Cs<sub>2</sub>Se<sub>3</sub> [Cmc2<sub>1</sub>] by r2SCAN+SOC (remark: The undoped crystal's own electrons and holes change the coefficient by 10 μV/K or more up to 10¹⁹ per cm³ at 900 K, and the second set's often at heavier doping and lower temperature too. Those values, of which some even have their sign reversed, hang on the gap, and on giving electrons and holes the same relaxation time. r2SCAN usually makes a gap too narrow. HSE06 gives these bands a gap of 1.63 eV) → Seebeck coefficient S<sub>a</sub> of the undoped material at 600 K -858 uV/K, Seebeck coefficient S<sub>a</sub> of the undoped material at 900 K -611 uV/K, thermopower S (undoped, c direction, 600 K) -684 uV/K, thermopower S (undoped, c direction, 900 K) -524 uV/K
BePo [P63mc] by r2SCAN shifted to the HSE06 gap+SOC → n<sub>o</sub>(589 nm) 3.18, n<sub>c</sub>(589 nm) 3.32
F<sub>2</sub>IO<sub>2</sub>Rb [Pca2<sub>1</sub>] by r²SCAN → formation enthalpy -1.59 eV atom⁻¹ [experiment: formation enthalpy = -875.3 kJ/mol (298 K, solution calorimetry)]
AgC<sub>4</sub>N<sub>3</sub> [Ima2] by r2SCAN+rVV10 → elastic stiffness C11 56.5 GPa, elastic stiffness C12 22.1 GPa, elastic stiffness C13 50.7 GPa, elastic stiffness C22 21.4 GPa, elastic stiffness C23 23.6 GPa, elastic stiffness C33 64.9 GPa